InNb$_2$TaC$_2$ (#160)
functional: r2SCAN
root-mean-square Fermi velocity: 3.34 10⁵ m/s

chalcopyrite CuBSe$_2$
functional: r2SCAN
volume: 17 Å³ per atom

Si$_2$As$_2$O (#36)
functional: SevenNet-l3i5 (machine-learned potential)
lowest optical phonon at the zone centre (negative if imaginary): 69.73 cm⁻¹

SnZnO$_2$ (#99), at 1.5 GPa
functional: HSE06@PBE
calculated smallest direct gap: 2.322 eV

wurtzite CrN
functional: r2SCAN
volume: 11 Å³ per atom
experiment: CrN (Fm-3m): volume 8.92 Å³/atom (diffraction)

L12 Al$_3$Y
functional: r2SCAN
volume: 19 Å³ per atom

ThGeSe (#11)
functional: r2SCAN+rVV10
density: 8.79 g/cm³
cohesive energy: 5.83 eV/atom
states at Fermi level: 0.113 per eV per atom
experiment: ThGeSe (phase not stated): density 8.91 g/cm³ (tetragonal, calculated from lattice parameters)

Ba$_2$TlNaTe$_4$ (#121)
functional: r2SCAN+rVV10
lowest optical vibration: 49 cm⁻¹
highest vibration at Γ, with the longitudinal shift: 161 cm⁻¹

CuAgSe (#12)
functional: r2SCAN+rVV10
volume: 19 Å³ per atom
experiment: CuAgSe (Pmmn): volume 17.57 Å³/atom (diffraction)

Ag$_2$BC$_2$ (#139)
functional: PBEsol
density: 6.825 g/cm³
mean distance to the nearest neighbour: 1.764 Å
lattice constant a: 3.078 Å
lattice constant c: 12.87 Å
mean distance from the Ag site to its 5 nearest neighbours: 2.363 Å

Ce$_3$O$_2$N$_2$Te (#115)
functional: HSE06
calculated least direct gap: 1.50 eV

TcMgSb (#129)
functional: a learned potential, Reuss's bound at 300 K, on a structure that the potential relaxed and DFT didn't
Reuss bulk modulus at 300 K by a learned potential: 92.5 GPa

TaBe$_2$RbCs$_2$O$_6$ (#164)
functional: HSE06
calculated least direct gap: 4.65 eV
density: 5.64 g/cm³
energy above competing phases: 139 meV/atom

BaZrSe3 (P-1)
functional: r2SCAN+rVV10
net moment: 0.0 μB per atom

MnBr$_2$, 2D sheet
functional: HSE06
calculated band gap: 4.2 eV

SrMg2Sb2 (C2/m)
functional: PBEsol
bulk modulus: 41 GPa